DFT results

| crystal | symmetry | system | method | remark | result | observed |
|---|---|---|---|---|---|---|
| Ni₂PSi | Pbca | - | r²SCAN | - | energy of formation -0.5 eV/atom | - |
| Cs4SiGeS6 | Cm | - | DD-r²SCANH | - | calculated smallest direct gap 5.010 eV | - |
| half-Heusler BiHoPd | - | (110) surface, terminated by BiHoPd over BiHoPd | r²SCAN | - | tensile surface stress averaged over directions 1.2 N/m | - |
| Bi₂La₄O | I4/mmm | - | r²SCAN+rVV10 | - | net moment 0.0 μB/atom | - |
| B₂BiHO₅ | P3₁ | - | r²SCAN | - | electrons per atom (filled shells, B 2p) 1.0; band centre from the valence band top (filled shells, B 2p) -5.90 eV; electrons per atom (filled shells, O 2p) 4.9; band centre from the valence band top (filled shells, O 2p) -3.53 eV | - |
| InAlAs (56.25% In)/InAs heterojunction, coherently strained to (001)-oriented InP | - | - | HSE06 + spin-orbit coupling | - | electron barrier from the first layer into the second -0.612 eV; hole barrier from the first layer into the second -0.363 eV; calculated first layer's gap 1.293 eV; calculated second layer's gap 0.319 eV | - |
| F₁₁NaTiZr₂ | C2/m | - | r²SCAN+U | - | volume 15 Å³/atom | - |
| CeCm₃(PO₄)₄ | Cm | - | r²SCAN+U | - | electron density of states mass 15 m_e; effective density of conduction states at 300 K 1.4e+21 per cm³; distance to the next conduction band of its spin 0.06 eV; distance to the conduction bottom of the other spin 0.51 eV; hole density of states mass 21 m_e; effective density of valence states at 300 K 2.4e+21 per cm³ | - |
| Cu₂HgS₄Si | Pmn2₁ | - | r²SCAN | - | mean static permittivity 12.5; mean polar phonon 22 meV; mean phonon 27 meV | - |
| Ca₃Pd₂Zn | Pnma | - | r²SCAN | - | electrons per atom (filled shells, Pd 4d) 9.7; band centre from the Fermi level (filled shells, Pd 4d) -2.93 eV; electrons per atom (filled shells, Zn 3d) 10; band centre from the Fermi level (filled shells, Zn 3d) -7.52 eV | - |
| Cs₂KO₁₄Si₄U₂ | P2/m | - | r²SCAN+U | - | energy above hull 0.0 meV/atom; density 4.86 g/cm³ | - |
| InO₆Sr₂W | P2₁/c | - | r²SCAN+U | - | elastic constant (C46) -0.7 GPa | - |
| monoclinic Ni₃Sn₄ (100) on an orthorhombic BaH₂ (001) substrate, fit 4 | - | - | r²SCAN+rVV10 | this method failed a lab check: work of separation | work of separation 1.63 J/m² | - |
| Rh₄Sc₃Si₄ | Immm | - | r²SCAN | - | reflectance (450 nm) 49 %; reflectance (550 nm) 49 %; reflectance (633 nm) 53 %; reflectance (650 nm) 52 % | - |
| Ni3Sn | P63/mmc | +1.2% uniaxial strain along [1-100] | GGA-PBEsol | - | volume 12 Å³/atom | unstrained Ni3Sn (P63/mmc): volume = 12.89 Å³/atom (diffraction) |
| CrB-type GaSc | - | - | r²SCAN | - | energy of formation -0.7 eV/atom | - |